{"compound": "kotulskite (PdTe)", "space_group": "P63/mmc", "method": "r2SCAN, at 300 K with vibrations", "volume at 300 K with vibrations by r2SCAN [Å³ per atom]": 22.04, "experiment": "volume = 21.17 Å³/atom (diffraction)"}